crystal & symmetry & system & experiment & method & remark & result \\
\hline
Ta$_2$BaO$_6$ & P-31m & - & - & B3LYP & - & cell volume per atom 16.1 Å³/atom \\
ZrHg$_3$Se$_2$Br$_6$ & P2$_1$/c & - & volume 29.88 Å³/atom (diffraction) & DFT (r2SCAN) & - & cell volume per atom 31.2 Å³/atom \\
amorphous Al72Sr17Si11 oxynitride with 23% N & - & - & - & r2SCAN with HSE06's shift & a learned potential made the glass & theoretical optical band gap (Tauc) 4.841 eV; n (λ = 633 nm) 1.760 \\
Fd-3m Ti2C(100) on P-6m2 WC(10-10) & - & - & - & r2SCAN+rVV10 & - & ideal work of separation (W$_{sep}$) 4.15 J m⁻²; shortest interatomic distance across the interface 1.51 Å; junction contact potential -1.64 eV \\
Tm4Ni3Ga & Pmm2 & (001) surface & - & DFT (r2SCAN) & - & NH$_3$ adsorption energy ΔE$_{ads}$ in the molecular state from r2SCAN -0.85 eV \\
SrCdZnO3 & P21/m & - & - & r2SCAN shifted to the HSE06 gap & - & theoretical energy difference ΔE (absorption onset minus band gap) 0.34 eV; energy at which direct absorption first reaches 10 per micrometre 3.71 eV; direct optical absorption coefficient α at λ = 589 nm 0.00 per μm; ideal solar cell efficiency for a 0.5 μm thick absorber with direct absorption only 4.3 % \\
CrBiCaO$_5$ & P2$_1$/c & - & - & r2SCAN+U & - & modulus of elasticity in shear 27.1 GPa; Young modulus 70.1 GPa; Poisson's ratio 0.29; density 4.98 g/cc; incompressibility K 54.1 GPa; universal anisotropy index (5G_V/G$_R$ + K$_V$/K$_R$ − 6) 1.5 \\
Ga$_4$CdSb$_4$Se & R3m & vacancy on the selenium sublattice ($\mathrm{V_{Se}}$), in the growth limit that most favours this defect & - & r2SCAN+rVV10 with HSE06 band edges & - & defect formation energy with E$_F$ halfway between the VBM and CBM 1.46 eV \\